| Compound | Symmetry | Theory | Result | measured |
|---|---|---|---|---|
| strontium pernitride (SrN2) | I4/mmm | r2SCAN | equilibrium volume at 300 K 15.74 Å^3/atom; density at 300 K 4.07 g cm⁻³; static bulk modulus 72 GPa; bulk modulus K at T = 0 K 69 GPa; bulk modulus K at T = 300 K 66 GPa; heat capacity at constant pressure (T = 300 K) 62.7 J/(mol K) | bulk modulus = 78 GPa (298 K, synchrotron powder XRD in a diamond-anvil cell) |
| Ru2NbTa3 | Cmmm | r2SCAN | energy above the convex hull 0.0 meV atom⁻¹; cohesive energy Ec 7.51 eV per atom; DOS at the Fermi level 0.36 per eV per atom; unenhanced Sommerfeld coefficient γ 5.10 mJ/(mol K²); density 14.22 g cm⁻³; SOC-corrected formation energy -0.374 eV per atom | - |